Calculated properties

Within r2SCAN+rVV10, monoclinic C14H10ClP (#4) is found to have an energy above the convex hull of 185 meV atom⁻¹, an E_coh of 5.24 eV atom⁻¹ and a theoretical density of 1.50 g cm⁻³.
monoclinic Al23Ce4Ni6 (#12) was studied in r2SCAN meta-GGA, where its E_f equals -0.52 eV atom⁻¹.
monoclinic Cl4MnRbTl (#11) was studied in r2SCAN+U+rVV10, where its electric field gradient Vzz at Rb equals -4.02 ×10²¹ V/m², its rubidium electric field gradient (EFG) asymmetry parameter equals 0.16, its Rb quadrupolar coupling magnitude equals 13.0 MHz, its highest pure quadrupole resonance frequency of rubidium equals 6.51 MHz, its electric field gradient Vzz at Tl equals -3.71 ×10²¹ V/m² and its thallium electric field gradient (EFG) asymmetry parameter equals 0.52.
Holes in orthorhombic AuCsF4 (#71) was studied in r2SCAN with spin–orbit coupling, where its thermopower at 600 K for a doping level of 1e+18 cm⁻³ equals 744 μV/K, its thermopower at 600 K for a doping level of 1e+19 cm⁻³ equals 546 μV/K, its thermopower at 600 K for a doping level of 1e+20 cm⁻³ equals 347 μV/K and its thermopower at 600 K for a doping level of 1e+21 cm⁻³ equals 148 μV/K.
NbW (Fd-3m) (-3% uniaxial strain along [001], other dimensions held) was studied in HSE06 hybrid DFT, where its lowest ω_opt(Γ) (< 0 if imaginary) equals 182.0 cm⁻¹.
orthorhombic DyIn2Ni (#63) was studied in r2SCAN meta-GGA, where its elastic modulus c11 equals 143 GPa, its elastic modulus c12 equals 57.0 GPa, its elastic modulus c13 equals 89.3 GPa, its elastic modulus c22 equals 141 GPa, its elastic modulus c23 equals 55.6 GPa and its elastic modulus c33 equals 133 GPa.
cubic CdCs2F6K (#225) was studied in r2SCAN meta-GGA, where its magnetic moment on the cadmium atom equals 0.20 Bohr magnetons and its magnetic moment on the fluorine atom equals 0.14 Bohr magnetons.
The neutral V_Pd defect in rhombohedral Pd3Te2 (#155) (calculated in a cell of 35 atoms) was studied in r2SCAN meta-GGA, where its average outward displacement of the defect's nearest neighbors equals -0.025 angstrom and its max. displacement of host atoms equals 0.059 angstrom.
Within r2SCAN meta-GGA, trigonal C3Hf2Zr (#164) is found to have a net spin moment of 0.00 μ_B/atom.
Within GGA-PBEsol, α-O7V2Zn2 (#15) is found to have an average volume per atom of 13.2 A^3/atom. As measured, O7V2Zn2 (C2/m) has a volume of 12.71 Å³/atom (diffraction).
Within r2SCAN meta-GGA, tetragonal Pd4Sn2Sr (#140) is found to have an electric field gradient Vzz at Sr of 10.6 ×10²¹ V/m², a strontium electric field gradient (EFG) asymmetry parameter of 0.00, a Sr quadrupolar coupling magnitude of 78.1 MHz, a highest pure quadrupole resonance frequency of strontium of 13.0 MHz, an electric field gradient Vzz at Pd of -5.52 ×10²¹ V/m² and a palladium electric field gradient (EFG) asymmetry parameter of 0.98.
Within r2SCAN with spin–orbit coupling, Tl2Au2P2Se6 (C2/m) (remark: The undoped crystal's own electrons and holes change the coefficient by 10 μV/K or more up to 10¹⁸ per cm³ at 900 K, and the second set's often at heavier doping and lower temperature too. Those values hang on the gap, and on giving electrons and holes the same relaxation time. r2SCAN usually makes a gap too narrow. HSE06 gives these bands a gap of 1.55 eV) is found to have an intrinsic Seebeck coefficient at 600 K with DOS scattering of -831 μV/K and an intrinsic Seebeck coefficient at 900 K with DOS scattering of -558 μV/K.